Computed values

ScB₃S₆ (Pa3̄, #205) by r²SCAN+rVV10 -> calculated direct band gap 2.07 eV
kesterite Cu₂ZnSiS₄ (I4̄, #82) by hybrid DFT (HSE06) -> calculated direct band gap 3.04 eV; vs measured: Cu2ZnSiS4 (wurtz-stannite, Pmn21): smallest direct gap = 3.32 eV (300 K)
Li₂In(HPO₄)(PO₄) (P2₁, #4) by hybrid DFT (HSE06) -> calculated direct band gap 6.17 eV, calculated band gap including spin-orbit coupling 6.14 eV
Tl₂SrCuBr₅ (Cmc2₁, #36) by r²SCAN+rVV10 -> calculated direct band gap 2.41 eV, calculated band gap including spin-orbit coupling 2.12 eV
Ba₃Si₄As₆ (P2₁/m, #11) by hybrid DFT (HSE06) -> calculated direct band gap 0.91 eV, calculated band gap including spin-orbit coupling 0.90 eV
TiTeSe4 (C2/m) by hybrid DFT (HSE06) -> calculated direct band gap 0.65 eV, calculated band gap including spin-orbit coupling 0.44 eV, calculated direct band gap with SOC 0.57 eV
In₂Te₅ (C2/m, #12) by hybrid DFT (HSE06) -> calculated direct band gap 1.59 eV, calculated band gap including spin-orbit coupling 1.08 eV, calculated direct band gap with SOC 1.36 eV
CsPuO₄ (P2₁/c, #14) by hybrid DFT (HSE06) -> calculated direct band gap 3.24 eV
MgGe₂Te₃ (Immm, #71) by hybrid DFT (HSE06) -> calculated direct band gap 0.99 eV, calculated band gap including spin-orbit coupling 0.38 eV, calculated direct band gap with SOC 0.92 eV
Ra2SnO4 (I4/mmm) by DFT (r2SCAN) -> calculated direct band gap 3.34 eV, calculated band gap including spin-orbit coupling 2.94 eV
Pb7Br2F12 (P-6) by hybrid DFT (HSE06) -> calculated direct band gap 5.22 eV, calculated band gap including spin-orbit coupling 4.66 eV, calculated direct band gap with SOC 4.76 eV
Na₃Mn₂US₆ (C2/m, #12) by hybrid DFT (HSE06) -> calculated direct band gap 2.26 eV
ZnAl2GeSb4 (I-42m) by hybrid DFT (HSE06) -> calculated direct band gap 1.04 eV
PbAt₂ (P6₃mc, #186) by r²SCAN+rVV10 -> calculated direct band gap 1.85 eV, calculated band gap including spin-orbit coupling 0.61 eV, calculated direct band gap with SOC 0.61 eV
MnBr₂ (P3̄m1, #164) by r²SCAN+D3 (remark: D3 may have made this false) -> calculated direct band gap 3.09 eV; vs measured: MnBr2 (P-3m1): band gap = 5.1 eV (film, 2 layers, 1.7 K, scanning tunnelling spectroscopy)
Mg₅TiO₄(BO₃)₂ (Pmc2₁, #26) by hybrid DFT (HSE06) -> calculated direct band gap 2.19 eV, calculated band gap including spin-orbit coupling 2.08 eV